r²SCAN run on V2Te2O9 (space group P21/c) finished: r2SCAN Eg w/o SOC = 2.19 eV; vs experiment: V2Te2O9 (Fdd2): optical gap 2.0 eV (roughly, from the cutoff near 620 nm, at an unstated temperature, by optical transmission, on a single crystal)
a dielectric-dependent hybrid+SOC run on β-Al0.75Ga1.25O3/β-Al0.75In0.25GaO3 interface on a (−201) β-AlGaO3 substrate (remark: this method failed a lab check: barrier for holes) finished: valence-band offset (first layer minus the second layer) = -0.232 eV
r²SCAN+D3(BJ) run on CdSbI (space group P21/m), 2D sheet, 1L finished: energy of cleavage = 0.2 J m-2
r²SCAN+rVV10 with HSE06 band edges run on platinum(001)/Ti-terminated lead titanate (100) (tetragonal perovskite structure) finished: n-type Schottky barrier = 1.43 eV
r²SCAN+SOC run on Rb2NaRhF6 (space group Fm-3m) finished: VB split-off energy = 0.24 eV, hole-band spin splitting = 0.00 meV, α (VB spin splitting) = 0.00 eV Å, energy separation of the spin-split conduction bands = 0.00 meV, linear spin-splitting coefficient of the conduction band = 0.00 eV Å
r²SCAN+SOC run on MoS2 (space group P63/mmc), negative charge carriers (e⁻) finished: 300 K Seebeck coefficient when doped to 1e+18 carriers per cubic centimeter = -613 μV K⁻¹, 300 K Seebeck coefficient when doped to 1e+19 carriers per cubic centimeter = -415 μV K⁻¹, 300 K Seebeck coefficient when doped to 1e+20 carriers per cubic centimeter = -221 μV K⁻¹, 300 K Seebeck coefficient when doped to 1e+21 carriers per cubic centimeter = -83 μV K⁻¹
r²SCAN+D3(BJ)+SOC run on TiSnPtS6 (space group R3), at a pressure of 6 GPa finished: calculated min. direct gap = 0.527 eV
r²SCAN+rVV10 with HSE06 band edges run on YGaS3 (space group Ama2), Mg on Y's site finished: charge-state transition level (0/-1) referenced to the VBM = 0.70 eV, charge-state transition level (0/-1) under the CBM = 2.14 eV
MS0 run on Sn3ZnO4 (space group Amm2) finished: calculated min. direct gap = 2.189 eV
GGA-PBEsol run on LaDyO3 (space group Pnma) finished: average volume per atom = 15 Å^3/atom
r²SCAN run on Y2AuGa (space group P21/m) finished: mean Bader basin volume V_Bader of Y = 16.9 Å^3, mean Bader basin volume V_Bader of Au = 32.9 Å^3, mean Bader basin volume V_Bader of Ga = 29.2 Å^3
GGA-PBEsol run on Y3CoInS7 (space group P63) finished: formation energy from the elements = -1.5 eV atom⁻¹
r²SCAN+SOC run on beta-K3AlF6 (space group I4/m) finished: hole-band spin splitting = 0.00 meV, α (VB spin splitting) = 0.00 eV Å, energy separation of the spin-split conduction bands = 0.00 meV, linear spin-splitting coefficient of the conduction band = 0.00 eV Å
r²SCAN run on Pd2As2O7 (space group C2/m) finished: mh* along b = 3.8 m0, effective mass of holes along c* = 5.0 m0, a-axis hole mass mh,a = 6.9 m0
r²SCAN+rVV10 run on SnBi2Sb2 (space group R-3m) finished: ρ = 8.45 g/cm³, decomposition energy ΔEd (compound minus competing phases) = 52 meV per atom, cohesive energy (E_coh) = 2.79 eV atom⁻¹, electronic DOS g(EF) = 0.55 per eV per atom
r²SCAN run on Zr2Cd (space group I4/mmm) finished: transition temperature Tc calculated with μ* set to 0.10 = 4.3 K, transition temperature Tc calculated with μ* set to 0.16 = 2.1 K
r²SCAN run on Cs3(B12Cl12)I (space group R-3m) finished: energy above the convex hull = 9 meV per atom, cohesive energy (E_coh) = 4.46 eV atom⁻¹, ρ = 2.66 g/cm³, DFT+SOC formation energy = -1.135 eV atom⁻¹
r²SCAN run on Mg on Cd2SeTe(001) finished: γ_int = -0.81 J m-2
r²SCAN run on Zr2Pt9Al (space group P4/mmm) finished: shear elastic modulus = 98.9 GPa, Young's modulus = 261 GPa, lateral contraction ratio ν = 0.32, ρ = 17.3 g/cm³, bulk modulus under hydrostatic loading = 242 GPa, universal anisotropy index A^U = 0.43
GGA-PBEsol run on WIr5Al4 (space group P4/mmm) finished: calculated energy band gap = 0.0 eV
r²SCAN run on Hf6MnGe2 (space group P-62m) finished: Mn-site μ_spin magnitude (incl. SOC) = 2.52 μB, net spin moment μS from a spin-orbit calculation = 2.53 μB per formula unit
r²SCAN+rVV10 run on Y5Si3C (space group P63/mcm) finished: calculated energy band gap = 0.0 eV
r²SCAN+rVV10 run on film of copper zinc silicon sulfide (110) (Pmn21) on hafnium silicate (110) (I41/amd) finished: work of separation W_sep = 0.533 J m-2, shortest film–substrate distance = 2.04 Å, interface dipole Δ = 0.199 eV
r²SCAN+rVV10 run on Y8AsTe4S3 (space group R-3m) (remark: metallic, and in good metals electrons carry most of the heat) finished: ratio of bulk to shear moduli (K/G) = 1.70, longitudinal elastic wave velocity (vl) = 4.97 km/s, transverse speed of sound = 2.86 km/s, mean sound speed = 3.17 km/s, ΘD = 322 K, amorphous limit of the lattice thermal conductivity = 0.69 W/m·K